Computed values

We ran PET-OMAD-S+D3(BJ) (machine-learned potential) on 2H-YCuO2 [P63/mmc] (+2.4% biaxial strain in the (10-10) plane) and found that its mean atomic volume is 15 A^3/atom.
We ran r2SCAN+rVV10 on Pr4Bi3 [I-43d] and found that its mean atomic volume is 33 A^3/atom.
We ran MACE-MPA-0 (machine-learned potential) on Hf3Co2Ru2Si5 [#25] and found that its mean atomic volume is 16 A^3/atom.
We ran GGA-PBEsol on CuAgF2 [#51] and found that its mean atomic volume is 12 A^3/atom.
When TiNb2Si2 [P4/mbm] is calculated with BLYP, the mean atomic volume is 16 A^3/atom.
When ordered Si0.75Ge0.25O2 [#47] is calculated with SevenNet-0 (machine-learned potential), the mean atomic volume is 8 A^3/atom.
In experiments on Li3N (P6/mmm), the volume is 11.36 Å³/atom (diffraction). When Li3N [#221] is calculated with TM, the mean atomic volume is 14 A^3/atom.
When Zr3Co3Zn2Hg [#38] (ordered Amm2 structure with 50% unlike-atom pairs) is calculated with GGA-PBEsol, the mean atomic volume is 15 A^3/atom.
When Pt3Pd2In [#70] (under an applied pressure of 7.5 GPa) is calculated with MACE-MPA-0 (machine-learned potential), the mean atomic volume is 16 A^3/atom.
When TiRh5 [#65] is calculated with r²SCAN, the mean atomic volume is 14 A^3/atom.
Measurements on unstrained BaCu2O2 (I41/amd) find a volume of 16.48 Å³/atom (diffraction). When BaCu2O2 [#141] (-3% isotropic strain within the (110) plane) is calculated with GGA-PBEsol, the mean atomic volume is 16 A^3/atom.
When Li3PO4 (Pnma) is measured, the volume is 9.83 Å³/atom (diffraction). We ran r²SCAN on Li3PO4 [#62] and found that its mean atomic volume is 10 A^3/atom.
When Ti3N [#182] is calculated with r²SCAN, the mean atomic volume is 14 A^3/atom.
We ran r²SCAN on ordered W0.5Mo0.5O2 [#65] ([001] axis strained uniaxially by -0.75%) and found that its mean atomic volume is 11 A^3/atom.
When ordered InSb0.5As0.5 [#187] is calculated with r²SCAN, the mean atomic volume is 26 A^3/atom.
When NiTi2NbN5 [#63] is calculated with r²SCAN, the mean atomic volume is 10 A^3/atom.